Calculated properties

1. MgCd₂HgSeTe₃ (#8): HSE (remark: without LO-TO splitting) highest-frequency Γ mode without LO–TO splitting 266 cm⁻¹
2. C22H18O2 (P-1), at 0.5 GPa: rVV10 V/N 8.7 Å³ per atom; vs measured: C22H18O2 (P-1) at ambient pressure: volume 9.35 Å³/atom (100 K, diffraction)
3. Ga₂CrS₄ (#2), T = 300 K: r2SCAN+rVV10 κ_lat (a axis) 14 W/(m·K), lattice thermal conductivity along [010] 12 W/(m·K), κ_L along c 2.0 W/(m·K)
4. LaC₆N₉ (#63): r²SCAN rms displacement u_rms of N along [100] at T = 298 K 0.136 Å, rms displacement of N along the b axis at 298 K 0.171 Å, r.m.s. amplitude of thermal vibration of N along the c-axis at T = 298 K 0.174 Å
5. amorphous SiCaOx (Si:Ca = 83:17): r2SCAN+rVV10 (remark: a learned potential made the glass; this method failed its lab check; its conductivities tend to be low) κ_AF(300 K) 0.873 W/(m·K), thermal diffusivity at 300 K 0.495 mm²/s
6. amorphous Si-Ba-O-N (cation ratio Si:Ba = 86:14, N/(N+O) = 0.57): r2SCAN with HSE06's shift (remark: a learned potential made the glass) calculated Tauc gap energy E_T 4.660 eV, refractive index n at λ = 633 nm 1.826
7. Hf₃Zn₃N (#227): r²SCAN phonon contribution to the Helmholtz free energy (T = 50 K) 35 meV atom⁻¹, phonon contribution to the Helmholtz free energy (T = 100 K) 32 meV atom⁻¹, phonon contribution to the Helmholtz free energy (T = 200 K) 13 meV atom⁻¹, phonon contribution to the Helmholtz free energy (T = 298 K) -15 meV atom⁻¹, phonon contribution to the Helmholtz free energy (T = 600 K) -146 meV atom⁻¹, phonon contribution to the Helmholtz free energy (T = 1000 K) -377 meV atom⁻¹
8. alumotantite (AlTaO₄), (001) surface, top layer 2 O, then AlTa: r²SCAN directionally averaged tensile surface stress 0.5 N/m
9. Au₄ZnAl₂ (#55): r²SCAN mean Bader basin volume V_Bader of Au 24.3 Å³, mean Bader basin volume V_Bader of Zn 12.1 Å³, mean Bader basin volume V_Bader of Al 7.6 Å³
10. TiPdNiAl (#187), ε_biax = -1% in the (10-10) plane: vdW-DF2 (remark: doubtful: the differences between the cells may be largely numerical noise or rounding) electronic density of states near the Fermi level (within about 0.2 eV) 0.784 states/eV per atom
11. Sr2LaBiO6 (R-3): r²SCAN r.m.s. amplitude of thermal vibration of O along the c-axis at T = 298 K 0.127 Å, √⟨u_⊥c²⟩ of O at 298 K 0.108 Å
12. In₅GaAs₆ (#21): TASK calculated bandgap 0.65 eV
13. FeRh₆Ga (#12): r²SCAN elastic stiffness constant C44 134 GPa, elastic stiffness constant C55 97.5 GPa, elastic stiffness constant C66 145 GPa, elastic stiffness constant C15 -26.6 GPa, elastic stiffness constant C25 -6.2 GPa, elastic stiffness constant C35 36.9 GPa
14. NaTlBaO₃ (#15): r2SCAN shifted to the HSE06 gap long-wavelength refractive index 2.05, electronic dielectric constant 4.19, n at 589 nm 2.15, birefringence in the long-wavelength limit 0.112, birefringence Δn at 589 nm 0.124, photon energy at which the direct absorption coefficient reaches 1 μm⁻¹ 2.73 eV
15. Na2Si2O5 (P21/c): r²SCAN average Bader charge of Na 0.88 e, average Bader charge of Si 3.33 e, average Bader charge of O -1.68 e
16. Ca2Au5Zn4 (Immm): r²SCAN interband ε_2 at 3 eV 5.3, interband ε_2 at 5 eV 5.1
17. Y₂Ir₅Ga₄ (#69): r²SCAN number of electrons in occupied 4d states per Y atom 1.8, band center ε_4d − E_F of occupied Y states -2.69 eV, number of electrons in occupied 5d states per Ir atom 8.1, band center ε_5d − E_F of occupied Ir states -2.66 eV, number of electrons in occupied 4s states per Ga atom 1.1, band center ε_4s − E_F of occupied Ga states -7.27 eV
18. Ba₂Au₄Zn₃Sn (#115): r²SCAN average Bader charge of Ba 1.33 e, average Bader charge of Au -0.96 e, average Bader charge of Zn 0.30 e, average Bader charge of Sn 0.26 e
19. NbCoPd (#63): r²SCAN ΔH_f -0.23 eV/atom
20. Fe₂MoO₄ (#8): r²SCAN mass per unit volume 5.86 g cm⁻³, energy relative to the most stable decomposition products 81 meV atom⁻¹, cohesive energy per atom 5.40 eV/atom
21. Ce3TiSb5 (P63/mcm): r2SCAN+rVV10 ρλ along the worst axis 54.6 ×10⁻¹⁶ Ω m², transport spin polarisation -20 %
22. NiCr₂TiO₆ (#146): HSE magnitude of the largest Cr magnetic moment within atomic spheres 2.49 μB, magnitude of the largest Ni magnetic moment within atomic spheres 1.67 μB
23. PdInF5 (Pnna): r²SCAN mass per unit volume 5.31 g cm⁻³, energy relative to the most stable decomposition products 53 meV atom⁻¹, cohesive energy per atom 3.71 eV/atom
24. Au₅Zn₄Ga (#123): r²SCAN N(E_F) with SOC 0.23 per eV per atom